With DFT-r2SCAN, we obtain for monoclinic Tl5PbSi3 (space group P2_1/m) an atomic volume of 27 Å^3/atom.
With DFT-PBEsol, we obtain for orthorhombic Ag2AlF5 (space group Immm) an atomic volume of 13 Å^3/atom.
Calculations on W3N (space group P6322) with DFT-r2SCAN yield an atomic volume of 13 Å^3/atom.
Calculations on trigonal GaAl3N2P2 (space group P3m1) with TM yield an atomic volume of 15 Å^3/atom.
Calculations on rhombohedral AgBiTe2 (space group R-3m) with r2SCAN+rVV10 yield an atomic volume of 29 Å^3/atom. In the lab, AgBiTe2 (P-3m1) shows a volume of 29.89 Å³/atom (diffraction).
Calculations on hexagonal PdNiP (space group P-62m) with SCAN+rVV10 yield an atomic volume of 12 Å^3/atom.
Calculations on V6Cr2Mo3In (space group Immm) with DFT-PBEsol yield an atomic volume of 14 Å^3/atom.
With r2SCAN+U, we obtain for Rb2TlNiF6 (space group R-3) an atomic volume of 17 Å^3/atom.
With GFN1-xTB (tight binding), we obtain for Si-III ((001) biaxial strain, ε = -2.4%) an atomic volume of 20 Å^3/atom. In experiments on unstrained Si (Ia-3), the volume is 18.26 Å³/atom (diffraction).
With DFT-r2SCAN, we obtain for orthorhombic BaIn (space group Cmcm) (remark: doubtful: it relaxed to a cell whose proportions differ from the given one's by over 8%) an atomic volume of 41 Å^3/atom.
With r2SCAN+rVV10, we obtain for monoclinic CsHf20HTe8 (space group Pm) an atomic volume of 28 Å^3/atom.
With DFT-r2SCAN, we obtain for CsCl-type YSb an atomic volume of 27 Å^3/atom. In the lab, YSb (Fm-3m) shows a volume of 29.28 Å³/atom (diffraction).
Calculations on C15 ScCo2 with vdW-DF-cx yield an atomic volume of 13 Å^3/atom. Experimentally, it has a volume of 13.63 Å³/atom (diffraction).
With DFT-PBEsol, we obtain for monoclinic FeWSe4 (space group P2/c) an atomic volume of 18 Å^3/atom.
Calculations on monoclinic Ca2MgAu2Ga3 (space group Cm) with DFT-r2SCAN yield an atomic volume of 20 Å^3/atom.
With DFT-r2SCAN, we obtain for tetragonal VPd9Au2 (space group P4/mmm) an atomic volume of 15 Å^3/atom.
With DFT-r2SCAN, we obtain for cubic YZrW4 (space group F-43m) an atomic volume of 19 Å^3/atom.
Calculations on triclinic C26H32Cl2N4NiO2 (space group P-1) with r2SCAN+rVV10 yield an atomic volume of 9 Å^3/atom.
Calculations on orthorhombic Cs2KRbAu4Se4 (space group Imm2) (uniaxial strain ∥ [100]: +2%) with MACE-MPA-0 (machine-learned potential) (remark: doubtful: it relaxed to a cell whose proportions differ from the given one's by over 8%) yield an atomic volume of 38 Å^3/atom.
With DFT-HSE06, we obtain for hexagonal Cd3SSeTe (space group P6_3mc) an atomic volume of 30 Å^3/atom.
With DFT-PBEsol, we obtain for Al3S4 (space group Fd-3m) an atomic volume of 18 Å^3/atom.
Calculations on Li2AgInCl6 (space group R3) with MACE-MPA-0 (machine-learned potential) yield an atomic volume of 23 Å^3/atom.
Calculations on orthorhombic Co2RhNi3Zn6 (space group Immm) with DFT-HSE06 yield an atomic volume of 12 Å^3/atom.
With DFT-r2SCAN, we obtain for rhombohedral La5Y3S8 (space group R-3m) an atomic volume of 24 Å^3/atom.